Calculated properties

According to r²SCAN, Ca3OSe2 in C2/c has a hole mass (at 24° from the normal to the bc plane) of 1.2 m_e, a hole mass (along [10−1]) of 1.6 m_e and a hole mass (along b) of 1.7 m_e.
At the r²SCAN level, V3Au2 in I4/mmm shows a plasma frequency of 3.70 eV, a rms Fermi velocity of 3.44 ×10⁵ m/s, a resistivity times mean free path of 13.2 ×10⁻¹⁶ Ω m², a lowest plasma frequency of 2.75 eV, a highest plasma frequency of 4.09 eV and a resistivity times mean free path along best axis of 10.7 ×10⁻¹⁶ Ω m².
At the HSE level, Pt2SnSe3 in P-3m1, trigonal shows a theoretical band gap with spin-orbit coupling of 0.00 eV.
At the r2SCAN+rVV10 level, Ruddlesden-Popper barium orthostannate in I4/mmm, tetragonal (remark: no self-trapped carrier was found) shows an electron self-trapping energy of 0.00 eV and a self-trapping energy of an electron on a metal or metalloid of 0.00 eV.
According to r²SCAN, Sc2ZrCo in Cmcm, orthorhombic has a field gradient Vzz (Sc) of -2.37 ×10²¹ V/m², a field gradient's asymmetry (Sc) of 0.24, a quadrupole coupling size (Sc) of 12.6 MHz, a highest NQR line (Sc) of 2.68 MHz, a field gradient Vzz (Zr) of -2.72 ×10²¹ V/m² and a field gradient's asymmetry (Zr) of 0.89.
According to r²SCAN, Ti5V3Cr16 in P-43m has a density of 6.615 g/cm³, a mean distance to the nearest neighbour of 2.515 Å, a lattice constant a of 6.748 Å, a mean distance from Ti to its 16 nearest neighbours of 2.831 Å and a mean distance from V to its 16 nearest neighbours of 2.825 Å.
At the r²SCAN level, LiMgPdF6 in P4_2nm, tetragonal shows a nearest neighbours (Mg–F) of 1.94 Å, a nearest neighbours (Pd–F) of 1.94 Å and a nearest neighbours (Li–F) of 1.95 Å.
As measured, Li2AgIn (F-43m) has a = 6.572 Å (diffraction). According to r²SCAN, Li2AgIn in F-43m, cubic has a lattice constant a of 6.535 Å, a density of 5.631 g/cm³ and a mean distance to the nearest neighbour of 2.830 Å.
At the HSE level, interstitial H at the Pt(110)/β-Ga2O3(100) interface (1.89·10¹⁴ at./cm²) (remark: the contact is strongly strained; a lone dopant may differ; an idealized interface; the same calculation in r2SCAN failed its lab check on Si and Ge) shows an energy relative to the main interface site (as an interstitial, in the interior of β-Ga2O3) of 1.58 eV, an energy relative to the main interface site (as an interstitial, in the interface) of 0.00 eV and an energy relative to the main interface site (as an interstitial, in the interior of Pt) of 1.03 eV.
At the r2SCAN+U level, Co2MnTi3(PO4)6 in P1 shows a mean Bader charge (Co) of 1.52 e, a mean Bader charge (Mn) of 1.63 e, a mean Bader charge (Ti) of 2.48 e, a mean Bader charge (P) of 3.90 e and a mean Bader charge (O) of -1.48 e.
According to r²SCAN, HfZrNi2Ge4 in P4mm, tetragonal has a net moment of 0.14 μB per atom.
According to r²SCAN, Sc5Ir6In in Immm, orthorhombic (remark: metallic, and in good metals electrons carry most of the heat) has a bulk over shear modulus of 2.14, a longitudinal sound speed of 4.90 km/s, a transverse sound speed of 2.63 km/s, a mean sound speed of 2.94 km/s, a Debye temperature of 343 K and a minimum lattice thermal conductivity of 0.87 W/(m K).